Calculated properties

[r2SCAN] FeAgO4 (I-4): cell volume per atom = 14 Å^3/atom
[r2SCAN] SrCa5Cd3 (P63/mcm): cell volume per atom = 33 Å^3/atom
[r2SCAN] MnPt5Ga (P4/mmm): cell volume per atom = 16 Å^3/atom
[HSE06] BaSb2O6 (P4/mmm), biaxial ε∥ = -2%, (001) plane: cell volume per atom = 13 Å^3/atom [measured: unstrained BaSb2O6 (P-31m): volume 15.59 Å³/atom (294 K, diffraction)]